formula  space group  system  theory  calculated E_gap [eV]  measured
SrNiC  P4/nmm, No. 129  -  HSE06  0.0  -
Au2MgZn  P4/mmm  on the lattice of Au2AgZn  GAM  0.0  -
HgZnSSe  P63mc  -  HSE06  1.2  -
NaCeTi2O6  R32, No. 155  -  HSE06  2.1  -
CaPdScO4  C2/c  -  HSE06  2.0  -
Al2GeSe  I-42d  -  rSCAN  1.5  -
Co2Ni3Pt5Cu6  P1, No. 1  P1 order with 62% unlike pairs  HSE06  0.0  -
pyrite-type ruthenium ditelluride  -  at 1 GPa  HSE06  0.7  RuTe2 (Pa-3) at ambient pressure: band gap 0.39 eV (single crystal, optical absorption)
HgS (mercuric sulfide)  I-4m2, No. 119  -  HSE03  0.2  HgS (red HgS, P3121): band gap 2.1 eV
AgPd2Zn  P4/mmm, No. 123  started as Cmmm  optB88-vdW  0.0  -
Cs2S2 (dicesium disulfide)  Immm, No. 71  -  r2SCAN  2.0  -
GePtS2Se2  Imm2, No. 44  on the lattice of SnPtS2Se2  GW (G0W0 from r²SCAN)  1.2  -
SnP3O9  P-6c2, No. 188  -  HSE06  1.4  -
HfSnTe4  P-3m1  at 2 GPa  rev-vdW-DF2  0.0  -
Pt3Cd  Pm-3m, No. 221  -1.6% biaxial strain in the (001) plane  HSE06  0.0  -
Ce2AuS4  C2/m, No. 12  -  HSE06  1.1  -
C9H9N3O2  P-1, No. 2  -  HSE06  2.3  -
Pb2Fe2OS2F2  I4/mmm, No. 139  -  PBEsol+DMFT  1.4  -
KRbBr2F2  Cmmm, No. 65  1 + 1 superlattice  evGW@r²SCAN  6.3  -
CrPtNi3  C2/m, No. 12  -  v2-sregTM  0.0  -
SeF4 (selenium tetrafluoride)  P2_1, No. 4  at 2 GPa  SCAN0  6.8  -
CuMg30NiO32  P4/mmm, No. 123  -  HSE06  2.9  -
RbKZn2As2  P-3m1, No. 164  -  HSE06  1.2  -
Ag4S3O3  P1, No. 1  +2% biaxial strain in the (100) plane, other dimensions held  HSE06  0.8  -